trigonal AlSiAsS (space group P3m1)
functional: r2SCAN and r2SCAN+rVV10
highest polar longitudinal optical phonon frequency: 515 cm^-1

trigonal SrNpIrO6 (space group P-31c)
functional: r2SCAN
me*: 11.00 m_e

hexagonal Ta2Sn (space group P6_3/mmc), lattice fixed to that of Ta2Al
functional: HSEsol+SOC
remark: without LO-TO splitting
highest phonon wavenumber at q = 0 (without LO–TO splitting): 261 cm^-1

hexagonal MnAl3(21-32) surface (space group P-6m2)
functional: r2SCAN
surface energy per unit area: 1.29 J/m²

BaCu2GeS4 (space group P3121)
functional: B3LYP
computed electronic band gap: 2.49 eV
measured: band gap 2.49 eV (UV-vis diffuse reflectance)

CuZn3W4O16 (space group P2)
functional: r2SCAN
electron mass parallel to the a-axis: 1.8 m_e
electron effective mass perpendicular to the ab plane: 9.8 m_e
b-axis electron effective mass: 19 m_e

monoclinic Ti7Cl16 (space group P2_1/c)
functional: r2SCAN+U
Pugh's ductility index (B/G): 1.42
longitudinal elastic wave velocity (vl): 3.28 km s⁻¹
shear wave velocity: 1.98 km s⁻¹
average sound velocity: 2.19 km s⁻¹
θD: 225 K
minimum phonon thermal conductivity: 0.48 W/(m K)

orthorhombic Y3Ag2In9 (space group Immm)
functional: r2SCAN
spectral width of the indefinite-permittivity range: 0.00 eV
mean imaginary part of the interband dielectric function from 800 to 2500 nm: 44

In4As2Se3 (space group P3m1)
functional: r2SCAN+rVV10
enthalpy of formation: -0.51 eV atom⁻¹

tetragonal BaIrSn3(001) surface (space group I4mm), top layer Ir, then 2 Sn
functional: r2SCAN
work function φ: 4.94 eV

CsLiMnI4 (space group P21/m)
functional: r2SCAN+U+rVV10
average QTAIM atomic volume of Cs: 41.3 Å³
average QTAIM atomic volume of Li: 4.4 Å³
average QTAIM atomic volume of Mn: 16.0 Å³
average QTAIM atomic volume of I: 53.9 Å³

tetragonal HfPt2Au (space group P4/mmm), lattice fixed to that of HfPt2Ni
functional: PBEsol
ab-plane ρ × λ: 14.12 10⁻¹⁶ Ω m²
ρ0λ along c: 8.109 10⁻¹⁶ Ω m²

BaO(100) (Fm-3m)/ZnSnP2(110) (I-42d) junction, fit 2
functional: r2SCAN+rVV10 with HSE06 band edges
valence band offset of BaO with respect to ZnSnP2: -0.579 eV
conduction band offset of BaO with respect to ZnSnP2: 0.930 eV

Sc3AsTe3 (space group P63/m), at 300 K
functional: r2SCAN+rVV10
median group speed of heat-carrying modes in the direction of best heat conduction: 1.5 km s⁻¹
median relaxation time of heat-carrying phonons along the highest-κ direction: 12 ps

rock-salt BaO
functional: r2SCAN shifted to the HSE06 gap
direct absorption edge (α = 10 μm⁻¹): 5.07 eV
direct absorption coefficient at 589 nm: 0.00 per μm
maximum theoretical PV efficiency for a 0.5-micrometer-thick absorber (direct absorption only): 1.0 %

LaCuSnS3 (space group P21/m)
functional: r2SCAN
enthalpy of formation: -1.23 eV atom⁻¹